Within r2SCAN meta-GGA, LuPa2O6 (Immm) is found to have a DOS(EF) (with SOC) of 0.60 per eV per atom.
Within r2SCANh, Ni2Mn3O8 (C2/m) is found to have a largest local moment of 2.53 Bohr magnetons, a saturation magnetisation μ_0M_s of 0.46 T and an E(lowest non-FM order) − E(FM) of -65 meV per magnetic atom.
Ta4Co2N (Fd-3m) was studied in r2SCAN meta-GGA (remark: without LO-TO splitting), where its highest optical phonon frequency at Γ equals 599 cm^-1.
NaGeWO5 (C2/c) was studied in r2SCAN+U, where its avg. Bader vol. (Na) equals 8.8 Å3, its avg. Bader vol. (Ge) equals 7.9 Å3, its avg. Bader vol. (W) equals 9.5 Å3 and its avg. Bader vol. (O) equals 15.1 Å3.
Within HSE06 hybrid DFT, the (10-11) surface of Sr14Al8Ge3 (R-3) (terminated by Sr2Al (out of Sr3Al2), with Al beneath, from the bulk band edges) is found to have an E_vac − E_VBM of 3.1 eV.
Within r2SCAN+rVV10, KBiSe2 (R-3m) (remark: without LO-TO splitting) is found to have a highest optical phonon frequency at Γ of 161 cm^-1.
Within PBEsol+D3(BJ), Ca4As2BrI (R-3m) is found to have a calculated Eg of 1.5 eV.
TlCr3O8 (P-3) was studied in HSE06 hybrid DFT, where its calculated direct band gap equals 3.17 eV and its calculated band gap including spin-orbit coupling equals 3.04 eV.
LiAlSiSe4 (I-4) was studied in HSE06 hybrid DFT, where its calculated density equals 3.691 g/cm3, its mean nearest-neighbour distance equals 2.345 Å, its a-axis length equals 5.798 Å, its unit cell dimension c equals 10.12 Å and its average of the 4 shortest interatomic distances from the Li site equals 2.598 Å.
Within r2SCAN+U, the (10-1) surface of CsVF4 (P2/c) (terminated by 3 F, with 2 V beneath and, on the other side, Cs2F2-terminated, with 3 F beneath) is found to have a mean surface excess energy per unit area of 0.52 J m-2, an occupied surface-state level above the bulk VBM of 0.30 eV and a mean tensile surface stress τ (in-plane average) of -0.1 N/m.
Within MACE-MPA-0 (machine-learned potential), LaYGaAl (Amm2) is found to have a min. optical phonon freq. at Γ (imag. as negative) of 74.23 cm^-1.
Within r2SCAN meta-GGA, CaScMg (P4/nmm) (remark: metallic, and in good metals electrons carry most of the heat) is found to have a B/G of 1.38, a longitudinal wave velocity of 5.52 km/s, a transverse acoustic velocity of 3.35 km/s, a Debye velocity of 3.70 km/s, a θD of 357 K and a minimum lattice contribution to the thermal conductivity of 0.71 W m⁻¹ K⁻¹.
K2CaI2Cl2 (I4/mmm) was studied in r2SCAN+rVV10, where its atomic volume equals 36 Å³/atom.
marcasite-type OsP2 (Pnnm) (at 300 K) was studied in r2SCAN meta-GGA, where its 3rd-order/2nd-order force ratio in percent for thermal displacements with classical statistics equals 10, its percentage contribution of four-phonon processes to the scattering of heat-carrying phonons equals 1 and its percent of lattice heat conduction due to interband phonon tunneling equals 0.00.
Ti4Ru3Cu (Pmmm) was studied in r2SCAN meta-GGA, where its ρλ along the worst axis equals 19.5 ×10⁻¹⁶ Ω m².
Within r2SCAN+rVV10, C20H8N2S4 (P21/c) is found to have a dNN(C–H) of 1.08 Å, a dNN(C–N) of 1.33 Å, a shortest C–C bond length of 1.37 Å and a dNN(C–S) of 1.72 Å.
Within r2SCAN meta-GGA, tetragonal pentamolybdenum trisilicide (I4/mcm) is found to have an a-axis resistivity at 300 K of 42 micro-ohm cm and an electrical resistivity along the c axis at 300 K of 50 micro-ohm cm. In experiments on it, the resistivity is 45.9 μΩ cm (298 K) and the resistivity is 45.9 μΩ cm (tetragonal T1).
Within r2SCAN with spin–orbit coupling, K5CuSb2 (R-3m) (remark: The undoped crystal's own electrons and holes change the coefficient by 10 μV/K or more up to 10¹⁸ per cm³ at 900 K, and the second set's often at heavier doping and lower temperature too. Those values hang on the gap, and on giving electrons and holes the same relaxation time. r2SCAN usually makes a gap too narrow. HSE06 gives these bands a gap of 1.34 eV) is found to have a S_undoped(900 K) with DOS scattering of -682 μV K⁻¹.
Within r2SCAN meta-GGA, CaAg2Ge2 (I4/mmm) is found to have a calculated density of 6.539 g/cm3, a mean nearest-neighbour distance of 2.673 Å, an a-axis length of 4.316 Å, a unit cell dimension c of 10.94 Å and an average of the 4 shortest interatomic distances from the Ag site of 2.650 Å. Measurements on CaAg2Ge2 (I4/mmm) find a = 4.33, c = 10.93 Å (diffraction).
KCe(CO3)2 (C2/c) was studied in r2SCAN+U, where its saturation magnetisation μ_0M_s equals 0.082 T.
tantalum dioxyfluoride (P3_121) was studied in r2SCAN meta-GGA, where its dimensionless Fröhlich parameter α (electrons) equals 2.55, its Eb of the large electron polaron equals 213.2 meV, its electron large-polaron effective mass equals 1.086 m_e, its ⟨ħω_LO⟩ equals 81 meV, its high-frequency relative permittivity used in polaron modelling equals 3.73 and its ε_static (polaron model input) equals 23.3.
a MoTeSe/WTe2 van der Waals heterostructure was studied in r2SCAN+rVV10 with HSE06 band edges, where its conduction band offset Ec(MoTeSe) − Ec(WTe2) equals -0.511 eV.
Rh7PtGa4 (P-1) was studied in r2SCAN meta-GGA, where its Drude plasma frequency equals 3.61 eV, its Fermi velocity vF (rms) equals 3.13 ×10⁵ m/s, its ρλ equals 13.0 ×10⁻¹⁶ Ω m², its lowest plasma frequency ωp equals 2.88 eV, its largest principal value of ωp equals 4.09 eV and its ρλ along the most favorable axis equals 10.9 ×10⁻¹⁶ Ω m².
LaRuSi3 (Fmm2) was studied in HISS, where its calculated Eg equals 0.0 eV. As measured, LaRuSi3 (I4mm) has a band gap of 0 eV (a metal, no gap).